Calculated properties

Task: estimate the r2SCAN meta-GGA result for Sr2Ag17 in R-3m.
Answer: atomic volume 20.0 Å^3/atom

Task: estimate the r2SCAN meta-GGA result for TcMn6Ir6 in No. 83.
Answer: formation energy per atom -0.41 eV atom⁻¹

Task: estimate the r2SCAN+rVV10 result for Cs2TlInTe4 in I-42m.
Answer: crystal density 5.81 g/cc and atomisation energy per atom 2.88 eV atom⁻¹

Task: estimate the r2SCAN meta-GGA result for Yb2Th3 in No. 164.
Answer: atomic volume 32.6 Å^3/atom

Task: estimate the PW91 result for Mg2Si in Fm-3m (-1.5% uniaxial strain along [001]).
Answer: strain energy per atom 1.685 meV per atom and uniaxial stress (tension positive) -1.677 GPa

Task: estimate the rev-vdW-DF2 result for a sheet of ZrSSe in P3m1 (1 layer).
Answer: cleaving energy 0.32 J/m^2

Q: What does r2SCAN+rVV10 give for SnTe in Cmc21?
A: The total magnetic moment per atom is 0.00 μ_B/atom.

Q: What does DFT (PBEsol) give for an ordered CdS0.25Se0.75(010) slab in No. 8 (10.6 Å film)?
A: The surface energy is 0.32 J/m^2.

Task: estimate the DFT (PBE) result for Sm5Ru2 in No. 15.
Answer: formation energy per atom -0.25 eV atom⁻¹

Q: What does r2SCAN meta-GGA give for La3TlGe in No. 194?
A: The crystal density is 7.40 g/cc, the atomisation energy per atom is 4.19 eV atom⁻¹ and the N(E_F) is 0.45 per eV per atom.

Q: What does DFT (PBEsol) give for BGaAs2 in No. 115?
A: The atomic volume is 17.8 Å^3/atom.

Task: estimate the HSE06 hybrid DFT result for Ge3Se2Br2 in No. 15.
Answer: theoretical E_gap 1.48 eV

Task: estimate the DFT (PBEsol) result for 3R-CuAlO2.
Answer: frequency of the lowest Γ-point optical mode (negative values denote imaginary frequencies) 153.7 cm-1, direction-averaged lattice contribution to the thermal conductivity at 300 K 61.12 W/m·K, lattice thermal conductivity κ_⊥ (normal to c) at 300 K 55.47 W/m·K and average lattice thermal conductivity of the isotopically pure crystal at 300 K 62.01 W/m·K
In experiments on it, the thermal conductivity is 3.5 W/(m K) (delafossite, 298 K) and the thermal conductivity is 3.5 W/(m K) (delafossite, 298 K, bulk material).

Task: estimate the HSE06 defect energies with mass action result for WSe2 doped to 10^19 cm⁻³ with niobium and grown at 740 °C with the anion chemical potential a fraction 0.7 of the way from the anion-poor to the anion-rich limit.
Answer: log10 of the free hole concentration p in cm⁻³ 18.17, base-10 logarithm of the equilibrium solubility in cm⁻³ 20.75 and supersaturation (μ − μ_sat) -0.808 eV

Task: estimate the r2SCAN meta-GGA result for BaPdAg3 in No. 107.
Answer: theoretical E_gap 0.00 eV

Task: estimate the WC result for L12 MgAg3 in No. 221 (-0.8% biaxial strain in the (001) plane).
Answer: atomic volume 17.2 Å^3/atom
Experimentally, unstrained MgAg3 (Pm-3m) has a volume of 17.34 Å³/atom (diffraction).